| Compound | Space group | Case | Method | Remark | Result | expt. |
|---|---|---|---|---|---|---|
| HfSeH2 | R3m | - | MACE-MPA-0 (machine-learned potential) | - | elastic constant C44 67.26 GPa; Poisson's ratio from the Hill-averaged bulk and shear moduli 0.153; longitudinal acoustic velocity (polycrystalline average) 4.489 km/s; S-wave velocity of the polycrystalline material 2.872 km/s; elastic-constant Debye temperature TD 411.9 K | - |
| Mn2VGa | Fm-3m | - | r²SCAN | - | Mn atomic magnetic moment μ(Mn) 3.38 Bohr magnetons; V atomic magnetic moment μ(V) -2.01 Bohr magnetons; Ga atomic magnetic moment μ(Ga) -0.04 Bohr magnetons | ordered moment 1.28 μB (for Mn, with roughly 8% anti-site disorder, at 6 K, by neutron diffraction), ordered moment 0.7 μB (for V, with roughly 8% anti-site disorder, at 6 K, by neutron diffraction) |
| Na2Sc2As2O | I4/mmm | +1.2% uniaxial strain along [001] | r²SCAN | - | calculated E_gap 0.00 eV | - |
| AuFr2SbCl6 | Fm-3m | 121Sb Mössbauer spectrum | r2SCAN+rVV10 | - | chemical isomer shift of antimony with respect to InSb -9.56 mm/s; Sb quadrupole coupling constant 0.00 mm/s | - |
| BiRbTe2 | R-3m | - | r2SCAN+rVV10 | - | incompressibility 30 GPa | - |
| L12 Ni3Sn | Pm-3m | - | r²SCAN | - | N(EF) with SOC 0.57 per eV per atom | - |
| Ga2Cu6Ca | P4/mmm | - | r²SCAN | - | L* 87; a* coordinate in CIELAB color space -1; CIE b* 7; C* value in CIELAB color space 7 | - |
| PtAgAsS2 | Cmc21 | - | r²SCAN | - | elastic constant C44 4.6 GPa; elastic constant C55 37.3 GPa; elastic constant C66 28.3 GPa | - |
| Be3Ti | R-3m | - | r²SCAN | - | elastic constant C11 276 GPa; elastic constant C12 66.0 GPa; elastic constant C13 47.7 GPa; elastic constant C33 288 GPa; elastic constant C44 133 GPa; elastic constant C14 4.3 GPa | - |
| Mg4Te3S | Pmm2 | - | r2SCAN+rVV10 and r2SCAN | - | position of the strongest infrared absorption band 284 cm-1; IR intensity of the most intense mode 434 km/mol; total integrated IR intensity 2460 km/mol; highest LO frequency of the IR-active modes 356 cm-1 | - |
| Rh2MnTe2Se2 | C2/m | - | r²SCAN | - | average Bader charge of Mn 1.11 e; average Bader charge of Rh 0.00 e; average Bader charge of Te 0.08 e; average Bader charge of Se -0.63 e | - |
| Nb10SnPb | C2/m | - | PET-OMat-S (machine-learned potential) | - | heat of formation -0.01 eV/atom | - |
| ScZn2Ga | Cmcm | - | r²SCAN | - | L* 77; a* coordinate in CIELAB color space 3; CIE b* 5; C* value in CIELAB color space 6 | - |
| VScB4 | P6/mmm | - | PET-OMAD-S (machine-learned potential) | - | min. optical phonon freq. at Γ (imag. as negative) 275.6 cm-1 | - |
| AlNdH6 | R-3m | (11-20)-oriented surface, 6.3 Å slab | v2-sregTM | - | surface electron affinity (EA) 4.06 eV | - |
| chalcopyrite MgSiAs2 | I-42d | gallium atom occupying a magnesium lattice site, 1 in every 16 substituted | PBEsol | doubtful | substitutional energy 1.41 eV | - |
| InMn2CsCl6 | C2/c | - | r2SCAN+U+rVV10 | - | formation energy relative to the convex hull 98 meV atom⁻¹; theoretical density 3.18 g cm⁻³ | - |
| tetragonal TiAl(001)/cubic In2O3(110) interface | - | - | r2SCAN+rVV10 | - | closest atomic contact across the interface 1.87 Å; dipole potential step across the interface 0.535 eV | - |
| UBi2Rb3Te6 | C2/m | - | r2SCAN+rVV10 | - | Bi–Te nearest-neighbor distance 3.16 Å; U–Te nearest-neighbor distance 3.19 Å; Rb–Te nearest-neighbor distance 3.62 Å | - |
| Rb2HOCl | P21/m | (100)-oriented surface, 12.5 Å slab | PBEsol | - | calculated Eg^dir 3.280 eV | - |
| Th4P3S | R-3m | - | r²SCAN | - | worst-axis resistivity scaling figure of merit ρ0 × λ 14.6 ×10⁻¹⁶ Ω m² | - |
| SrN6 | Fddd | - | r²SCAN | - | B/G 2.22; longitudinal speed of sound 4.99 km/s; vt 2.65 km/s; Debye-averaged speed of sound 2.96 km/s; ΘD 358 K; κL,min 0.94 W/m-K | - |
| YScAg | I4mm | - | r²SCAN | - | V/N 24.2 A^3/atom | - |
| Ni10NbCa | Pmmm | - | r²SCAN | - | DOS at EF 0.79 per eV per atom | - |
| C18H10F8 | P-1 | - | r2SCAN+rVV10 shifted to the HSE06 gap | - | calculated absorption onset relative to the band gap 0.06 eV; absorption threshold for vertical transitions at α = 10 μm⁻¹ 2.78 eV; coefficient of direct absorption for 589 nm light 0.00 per μm | - |
| Pb2GaNbO6 | P4/mmm | - | PBEsol | - | elastic-constant Debye temperature TD 459.5 K | - |
| La4NiCo3O12 | P-1 | - | r2SCAN+U | - | m*h (7° off [110]) 0.42 mₑ; hole effective mass at 5° from the normal to the ab plane 0.65 mₑ; m*h (5° off [1−10]) 4.6 mₑ | - |
| Ni6CrHf | Pmm2 | fixed TaCrNi6 cell | HSE06 | - | calculated E_gap 0.00 eV | - |
| NiCo3Ru3 | I4mm | - | HSE06 | - | calculated E_gap 0.00 eV | - |
| TiS2 | P63/mmc | - | r2SCAN+rVV10 | has imaginary modes; may be too low, without LO-TO splitting | frequency of the highest phonon mode 404 cm-1 | - |
| NbLa3O7 | Cmcm | - | r²SCAN | - | min. optical phonon freq. at Γ (imag. as negative) -51.28 cm-1; mean electronic dielectric constant ε∞ 4.678; directionally averaged long-wavelength refractive index 2.163 | - |
| AgCu2InBi2 | P-4m2 | - | PBEsol | - | electronic density of states near the Fermi level (within about 0.4 eV) 0.364 states/eV per atom | - |